DFT results

## face-centered cubic gold
RPBE results
G (polycrystalline average): 16.0 GPa
E (polycrystalline average): 46.0 GPa
isotropic Poisson ratio ν: 0.437
elastic constant C11: 134 GPa
elastic constant C12: 114 GPa
elastic constant C13: 114 GPa
observed: shear modulus 28.5 GPa (polycrystal, hard drawn), Young's modulus 79 GPa, Poisson's ratio 0.42 (fcc), C11 191 GPa (fcc), C12 157 GPa (single crystal, 298 K, adiabatic)

## chalcopyrite zinc tin phosphide
r2SCAN0 results
G (polycrystalline average): 45.8 GPa
E (polycrystalline average): 115 GPa
isotropic Poisson ratio ν: 0.255
elastic constant C11: 118 GPa
elastic constant C12: 57.2 GPa
elastic constant C13: 57.9 GPa

## MAX-phase Ti₂GeC
vdW-DF3-opt2 results
G (polycrystalline average): 111 GPa
E (polycrystalline average): 271 GPa
isotropic Poisson ratio ν: 0.223
elastic constant C11: 296 GPa
elastic constant C12: 81.0 GPa
elastic constant C13: 103 GPa

## barium zinc fluoride [Cmc2₁]
PBE+D3 results
G (polycrystalline average): 23.6 GPa
E (polycrystalline average): 62.3 GPa
isotropic Poisson ratio ν: 0.320
elastic constant C11: 126 GPa
elastic constant C12: 43.1 GPa
elastic constant C13: 62.2 GPa

## NaNO2 [Imm2]
revTPSS results
G (polycrystalline average): 11.4 GPa
E (polycrystalline average): 29.4 GPa
isotropic Poisson ratio ν: 0.283
elastic constant C11: 27.2 GPa
elastic constant C12: 14.6 GPa
elastic constant C13: 9.9 GPa

## alpha-alumina [R-3c]
LDA results
G (polycrystalline average): 163 GPa
E (polycrystalline average): 404 GPa
isotropic Poisson ratio ν: 0.239
elastic constant C11: 494 GPa
elastic constant C12: 165 GPa
elastic constant C13: 127 GPa
observed: shear modulus 150 GPa (α, long fibre, about 10 um diameter), Young's modulus 390 GPa (α, ceramic), Poisson's ratio 0.26 (FP alumina fiber), C11 497.3 GPa (sapphire, single crystal), C12 159 GPa (α (sapphire), single crystal), C13 111 GPa (trigonal, single crystal, 298 K, adiabatic)

## gillespite (BaFeSi₄O₁₀)
r2SCAN0 results
G (polycrystalline average): 30.9 GPa
E (polycrystalline average): 83.5 GPa
isotropic Poisson ratio ν: 0.351
elastic constant C11: 179 GPa
elastic constant C12: 99.8 GPa
elastic constant C13: 61.8 GPa

## Zr₂InC MAX phase
revTPSS results
G (polycrystalline average): 89.7 GPa
E (polycrystalline average): 218 GPa
isotropic Poisson ratio ν: 0.216
elastic constant C11: 266 GPa
elastic constant C12: 66.4 GPa
elastic constant C13: 64.6 GPa